Calculated properties

Formula, Space group, Case, Functional, Remark, Result, experiment
C7H8ClNO6, "P-1, no. 2", -, r2SCAN+rVV10, -, energy above hull (E_hull) 500 meV per atom; cohesive energy 4.49 eV per atom; mass per unit volume 1.83 g/cc, -
Ir2YP2, -, "slab model of the (100) surface, roughly 8 angstroms thick, using the ordered phase's crystallographic axes, outermost iridium atoms replaced by platinum", r2SCAN, -, work function Φ 4.39 eV, -
AgZn6Ga, Amm2, -, r2SCAN, -, EFG tensor eigenvalue Vzz for Ag 1.05 ×10²¹ V/m²; EFG asymmetry parameter η at the Ag site 0.16; EFG tensor eigenvalue Vzz for Ga 0.76 ×10²¹ V/m²; EFG asymmetry parameter η at the Ga site 0.16; magnitude of the Ga quadrupole coupling constant 3.16 MHz; Ga NQR frequency ν_NQR (highest line) 1.59 MHz, -
Pt2LaB, "P6_222, no. 180", -, r2SCAN, -, mean net atomic charge of La from Bader analysis 1.68 e; mean net atomic charge of Pt from Bader analysis -0.94 e; mean net atomic charge of B from Bader analysis 0.21 e, -
Zn8AgCu2, "C2/m, no. 12", -, r2SCAN, -, "hyperbolic bandwidth 0.00 eV; mean ε2 over 800–2500 nm (interband only, no Drude term) 29", -
GaN, "P4_2/mnm, no. 136", -, PBEsol, -, ΔHf -0.55 eV per atom, "GaN (P63mc): formation enthalpy -160 kJ/mol (298 K, thermochemical tables)"
monoclinic GaAlO3, C2/m, "interstitial Al, in the growth that favours it most", r2SCAN with HSE06 band edges, further charges may be stable, defect formation energy at mid-gap 2.69 eV, -
AlCrRu2, "P4/mmm, no. 123", -, r2SCAN, -, "mean ε2 over 800–2500 nm (interband only, no Drude term) 31", -
AgSr, "P6_3/mmc, no. 194", -, r2SCAN+rVV10, -, mass per unit volume 4.53 g/cc; ΔE vs. competing phases 82 meV per atom; cohesive energy 2.74 eV per atom; N(EF) 0.55 per eV per atom, "AgSr (orthorhombic, Pnma): density 5.13 g/cm³ (X-ray diffraction)"
NaNiC2O6, "R-3, no. 148", -, r2SCAN+U, -, mean net atomic charge of Na from Bader analysis 0.90 e; mean net atomic charge of Ni from Bader analysis 1.49 e; mean net atomic charge of C from Bader analysis 2.41 e; mean net atomic charge of O from Bader analysis -1.20 e, -
Ti6C2N, "P4_2/mnm, no. 136", -, PET-OMAD-S (machine-learned potential), -, lowest zone-center optical phonon frequency (negative if imaginary) -147.3 1/cm, -
Bi2Ti3Hf, "C2/m, no. 12", -, r2SCAN, -, distance between nearest titanium atoms 2.79 angstrom; Ti–Bi nearest-neighbor distance 2.91 angstrom; Hf–Bi nearest-neighbor distance 3.01 angstrom, -
GaZnCuRu, "F-43m, no. 216", -, r2SCAN, -, "unscreened Drude plasma energy 6.26 eV; lowest bulk plasmon energy 14.64 eV; −ε′/ε″ (633 nm) 0.40; solar absorptance at zero transmittance 38 %; luminous transmittance of a 10 nm thick film 35 %; mean ε2 over 800–2500 nm (interband only, no Drude term) 22", -
GaIn4As5, "Imm2, no. 44", "ε = -3% along [100], all other strain components zero", HSE06, -, calculated band gap Eg 0.53 eV, "In0.8Ga0.2As (alloy, zinc blende, F-43m): band gap 0.55 eV (film, 77 K, photoluminescence)"
TaSrO3, "P4/mbm, no. 127", -, r2SCAN, -, EFG tensor eigenvalue Vzz for Sr 3.65 ×10²¹ V/m²; EFG asymmetry parameter η at the Sr site 0.17; magnitude of the Sr quadrupole coupling constant 26.9 MHz; Sr NQR frequency ν_NQR (highest line) 4.47 MHz, -
SeO2, "P2_12_12_1, no. 19", "(001) slab, outermost layer O, subsurface Se", r2SCAN+rVV10, -, Δz of surface O (positive away from the slab center) 0.06 angstrom, -
α-B, R-3m, -, r2SCAN, -, highest longitudinal-optic (LO) polar mode frequency 949 1/cm, -
ScCu3Cs2F12, "C2/m, no. 12", -, r2SCAN, -, ΔHf -2.68 eV per atom, -
CoWB, "P2_1/m, no. 11", -, r2SCAN, -, mean net atomic charge of W from Bader analysis 1.02 e; mean net atomic charge of Co from Bader analysis -0.17 e; mean net atomic charge of B from Bader analysis -0.85 e, -
CoGeAsO6, C2/c, -, r2SCAN+U, -, magnitude of the Ge quadrupole coupling constant 11.9 MHz; Ge NQR frequency ν_NQR (highest line) 1.99 MHz; EFG tensor eigenvalue Vzz for As 2.05 ×10²¹ V/m²; EFG asymmetry parameter η at the As site 0.77; magnitude of the As quadrupole coupling constant 15.4 MHz; As NQR frequency ν_NQR (highest line) 8.45 MHz, -
ScAgAu3, Cm, -, r2SCAN, -, Fermi-level density of states g(EF) in the presence of SOC 0.29 per eV per atom, -
TiZr3Sr4O12, "P-1, no. 2", "Zr-on-Ti antisite, in the growth limit that most favours this defect", r2SCAN with HSE06 band edges, "further charges may be stable; Its formation energy is below zero at every Fermi level, so either the crystal takes up this defect in bulk, or a competing phase that would limit it isn't listed", energy of formation for net charge 0 with the electron chemical potential at the VBM -0.26 eV, -
Al2FeCl8, "C2/m, no. 12", -, HSE06, -, calculated band gap Eg 4.06 eV, -
Zr3HfO8, "I-42m, no. 121", -, r2SCAN, -, elastic stiffness constant C11 478 GPa; elastic stiffness constant C12 132 GPa; elastic stiffness constant C13 64.0 GPa; elastic stiffness constant C33 300 GPa; elastic stiffness constant C44 23.1 GPa; elastic stiffness constant C66 70.1 GPa, -
PdPtFeMn, "Imm2, no. 44", -, PBEsol, -, mass per unit volume 12.64 g/cc; mean nearest-neighbor separation 2.644 angstrom; a-axis lattice constant 3.731 angstrom; length of lattice vector b 3.747 angstrom; length of lattice vector c 7.752 angstrom; average nearest-neighbor distance at the 12-coordinate Pd site 2.676 angstrom, -
PuCe2Sr3N6, "C2/m, no. 12", -, r2SCAN shifted to the HSE06 gap, -, "calculated absorption onset relative to the band gap 0.03 eV; direct optical absorption onset E_onset at 10 μm⁻¹ 1.87 eV; α_dir(589 nm) 14 per μm; ideal solar cell efficiency η (thickness L = 0.5 μm, direct absorption) 31.0 %", -
AlInO3, "Pnma, no. 62", -, r2SCAN, -, hole effective mass along the c axis 2.7 m_0; mh* (∥ b) 3.5 m_0; hole effective mass along a 3.8 m_0, -
In4Rh2LaBa, "Amm2, no. 38", -, r2SCAN, -, real part of the relative permittivity at 633 nm 4.2; ε″(633 nm) 19, -
Au2La3Sr, "Pmc2_1, no. 26", -, r2SCAN, -, average atomic basin volume of strontium from Bader analysis 22.1 Å3; average atomic basin volume of lanthanum from Bader analysis 27.9 Å3; average atomic basin volume of gold from Bader analysis 41.2 Å3, -
C6H5O4N3, "P-1, no. 2", F at the O position, the study of a defect in HSE06 (with r2SCAN+rVV10's lattice and size correction), -, "HSE06 acceptor ionisation energy of the defect, measured from the top of the valence band 2.97 eV; deepest defect energy level above the VBM or below the CBM, whichever is closer (DFT-HSE06) 0.91 eV; dopant donor ionisation energy from the conduction-band edge calculated with HSE06 2.48 eV", -
Pt2Si3, P63/mmc, -, PBEsol, -, mean atomic volume 15.8 Å3/atom, -
Au3Sc, "Pmmn, no. 59", -, r2SCAN, -, Tc (μ* = 0.10) 0.00 K; Tc (μ* = 0.16) 0.00 K, -